Calculated properties

## Zn7Al22O40 (C2, monoclinic)
r2SCAN results
volume: 9.4 Å³ per atom

## LaPa3O4 (Pm-3m, cubic)
r2SCAN results
volume: 15.3 Å³ per atom

## olivine-type NaTmGeO4
r2SCAN results
volume: 13.4 Å³ per atom

## MnIrSi (Pnma, orthorhombic)
r2SCAN results
volume: 14.2 Å³ per atom

## magnesium selenide (MgSe) (P63/mmc, hexagonal)
r2SCAN+rVV10 results
volume: 20.3 Å³ per atom

## ε-dititanium nitride, under biaxial strain of +2.4% in the (100) plane
PET-OMAD-S (machine-learned potential) results
volume: 12.4 Å³ per atom
expt.: unstrained Ti2N (P42/mnm): volume = 12.37 Å³/atom (diffraction)

## CrCdO6I (P-31c, trigonal)
r2SCAN results
volume: 12.1 Å³ per atom

## Hf4C2SbAs (P-6m2, hexagonal)
r2SCAN results
volume: 16.6 Å³ per atom

## Rb2LaBiTe2S2 (P2/m)
PBEsol results
volume: 34.4 Å³ per atom

## Sr2Zr3O8 (C2/m, monoclinic)
r2SCAN results
volume: 15.4 Å³ per atom

## NaLi2LaBi2 (P-3m1)
optB88-vdW results
volume: 26.1 Å³ per atom

## monoclinic indium niobate, under biaxial strain of -1% in the (001) plane
HSE06 results
volume: 11.9 Å³ per atom
expt.: unstrained InNbO4 (P2/c): volume = 11.96 Å³/atom (diffraction)

## YNiSi2 (Amm2, orthorhombic)
vdW-DF3-opt1 results
volume: 18.7 Å³ per atom

## Zr7Rh6 (R-3m, rhombohedral)
PBEsol results
volume: 17.6 Å³ per atom

## Zr2IrAu (Pmc21, orthorhombic)
PBEsol results
volume: 18.9 Å³ per atom

## Y6AgZn5 (Cmmm, orthorhombic)
r2SCAN results
volume: 22.9 Å³ per atom